| compound | space group | case | theory | remark | result | measured |
|---|---|---|---|---|---|---|
| TiLi2TeO6 | R3 | - | AM05+U | - | mean electronic relative permittivity 4.047; long-wavelength refractive index (mean over directions) 2.012; birefringence (extraordinary less ordinary index) -0.342 | - |
| Pa2K2Se5 | Cmce | - | r2SCAN+rVV10 | - | nearest neighbours (Pa–Se) 2.87 Å; nearest neighbours (K–Se) 3.26 Å | - |
| rock-salt ZrN | - | - | WC | - | density of states within about 0.2 eV of the Fermi level 0.334 states/eV per atom; mean Fermi velocity 10.17 10⁵ m/s | - |
| Sr10Si10O | Immm | - | r2SCAN meta-GGA | - | absorption of a small sphere in water (400 to 700 nm) 11 μm²/μm³; absorption of a small sphere in water (700 to 1350 nm) 5.9 μm²/μm³ | - |
| Rh3HfB | Pm-3m | n-type conduction | HSE06 + spin-orbit coupling | - | Seebeck coefficient at 900 K (doping 1e+20 per cm³) -92 μV/K | - |
| Np3PbRb4O12 | Im-3m | - | r2SCAN+U | - | electrons per atom (filled shells, Rb 4p) 5.9; band centre from the valence band top (filled shells, Rb 4p) -9.26 eV; electrons per atom (filled shells, Pb 6s) 1.8; band centre from the valence band top (filled shells, Pb 6s) -5.48 eV; electrons per atom (filled shells, Pb 6p) 0.9; band centre from the valence band top (filled shells, Pb 6p) -3.64 eV | - |
| In3Pt2Zr3 | P-62m | - | r2SCAN meta-GGA | metallic, and in good metals electrons carry most of the heat | bulk over shear modulus 2.37; longitudinal sound speed 4.44 km/s; transverse sound speed 2.30 km/s; mean sound speed 2.58 km/s; Debye temperature 280 K; minimum lattice thermal conductivity 0.67 W/(m K) | - |
| Si3Ge2Sn | I-4m2 | under uniaxial strain of -2.4% in the [001] direction | revM06 | - | calculated band gap 1.72 eV | - |
| WAlSe4 | Cmmm | - | DFT (PBEsol) | without LO-TO splitting | highest zone-center phonon frequency 352 cm-1 | - |
| F-43m AlSb(110) on Fm-3m PbS(100) | - | - | r2SCAN+rVV10 | - | work of separation 0.694 J/m²; shortest distance across 2.32 Å | - |
| FeAgS2O8 | C2/m | Mn dopant on a Fe site (Mn_Fe), sublattice concentration 1/4 | HISS | not the ground state | calculated widest gap near the Fermi level 2.697 eV; calculated gap between filled and empty levels 2.697 eV; net spin moment of the cell 19 μB; largest spin moment on one atom 4.289 μB | - |
| HgAg2GeTeS3 | Cm | - | r2SCAN+rVV10 and r2SCAN | - | mean electronic permittivity 9.04 | - |
| PtCu2Al | F-43m | - | HSE06 hybrid DFT | - | density of states within about 0.2 eV of the Fermi level 0.259 states/eV per atom; mean Fermi velocity 12.52 10⁵ m/s | - |
| TaNbRu4Co2 | Pmm2 | - | TM | - | density of states within about 0.2 eV of the Fermi level 1.086 states/eV per atom | - |
| Cs2Pb2PoCO3F2 | P3m1 | - | HSE06 with spin-orbit coupling | - | band gap with spin-orbit coupling in HSE06 0.19 eV; excess of the least direct gap over the band gap with spin-orbit coupling in HSE06 0.00 eV | - |
| GaFeCaO4 | Cmcm | - | r2SCAN+U | - | energy above hull 73 meV/atom; density 4.20 g/cm³ | - |
| CdCu2GeTeSe3 | Cm | Pr dopant on a Cd site (Pr_Cd) | HSE06 hybrid DFT | 4f levels left out | transition level above valence band (+1/0) 0.80 eV; transition level below conduction band (+1/0) 0.00 eV | - |
| FeMn3KO8 | Cm | - | HSE06 hybrid DFT | - | calculated band gap 2.70 eV | - |
| AlHg2CuSe4 | I-4 | - | r2SCAN meta-GGA | - | formation energy -0.51 eV/atom | - |
| TiCu3Se4 | P-43m | - | r2SCAN meta-GGA | - | density 5.16 g/cm³; energy above competing phases -17 meV/atom; cohesive energy 3.95 eV/atom; states at Fermi level 1.10 per eV per atom | - |
| YNi5 | P6/mmm | - | r2SCAN meta-GGA | - | colour CIELAB (L*) 82; colour CIELAB (a*) 1; colour CIELAB (b*) 0.00; colour CIELAB (C*) 1 | - |
| Cu2GeS3 | Cm | Cm configuration | DFT (PBEsol) | doubtful: it relaxed to a cell whose proportions differ from the given one's by over 8% | formation energy -0.29 eV/atom | Cu2GeS3 (Cc): formation enthalpy = -213.7 kJ/mol, or -0.3691 eV/atom (298 K, EMF with Cu4RbCl3I2 solid electrolyte) |
| ZnRhYSi2 | I-4m2 | - | r2SCAN meta-GGA | - | interband ε2 (0.5 eV) 29; interband ε2 (0.75 eV) 32; interband ε2 (1 eV) 39; interband ε2 (1.25 eV) 24; interband ε2 (1.5 eV) 20; interband ε2 (2 eV) 17 | - |
| AlRbO2 | Fd-3m | - | r2SCAN meta-GGA | has imaginary modes; without LO-TO splitting | highest zone-center phonon frequency 953 cm-1 | - |